DFT results

tetragonal Sr2Au3Zn4In (P-4m2, no. 115) was studied in r²SCAN, where its electrons per atom (filled shells, Au 5d) equals 9.8, its band centre from the Fermi level (filled shells, Au 5d) equals -4.85 eV, its electrons per atom (filled shells, Zn 3d) equals 10, its band centre from the Fermi level (filled shells, Zn 3d) equals -7.52 eV, its electrons per atom (filled shells, In 5s) equals 1.6 and its band centre from the Fermi level (filled shells, In 5s) equals -5.57 eV.
La3Ru8P8 (P4/mmm) was studied in r²SCAN, where its field gradient Vzz (Ru) equals 5.57 ×10²¹ V/m², its field gradient's asymmetry (Ru) equals 0.19, its quadrupole coupling size (Ru) equals 61.9 MHz and its highest NQR line (Ru) equals 18.4 MHz.
Within r²SCAN, orthorhombic Pr3NiGa10 (Pmmm, no. 47) is found to have an electrons per atom (filled shells, Pr 5d) of 2.2, a band centre from the Fermi level (filled shells, Pr 5d) of -2.21 eV, an electrons per atom (filled shells, Ni 3d) of 8.9, a band centre from the Fermi level (filled shells, Ni 3d) of -2.28 eV, an electrons per atom (filled shells, Ga 4s) of 1.0 and a band centre from the Fermi level (filled shells, Ga 4s) of -7.02 eV.
Within r2SCAN+rVV10, monoclinic Cs2Ce2VSe6 (C2/m, no. 12) is found to have a volume of 33.0 Å³/atom.
orthorhombic ruthenium diboride (Pmmn, no. 59) ([001]–[100] shear strain: +1.5%) was studied in HSE, where its lowest optical phonon at the zone centre (negative if imaginary) equals 152.6 cm⁻¹.
Within r2SCAN+rVV10, tetragonal Cs5AsP4S12 (P42/m, no. 84) is found to have an electrons per atom (filled shells, Cs 5p) of 6.0, a band centre from the valence band top (filled shells, Cs 5p) of -7.65 eV, an electrons per atom (filled shells, As 4s) of 2.0, a band centre from the valence band top (filled shells, As 4s) of -9.51 eV, an electrons per atom (filled shells, As 4p) of 2.5 and an electrons per atom (filled shells, P 3p) of 2.9.
Within r2SCAN+rVV10, P-62m Pd2Si(10-10) on Pmn21 Cu2HgSiSe4(110) is found to have a shortest distance across of 2.41 Å and an interface dipole of 0.00 eV.
YbPo (Fm-3m) was studied in GGA-PBEsol, where its volume equals 32.1 Å³/atom. Experiment gives it a volume of 35.00 Å³/atom (diffraction).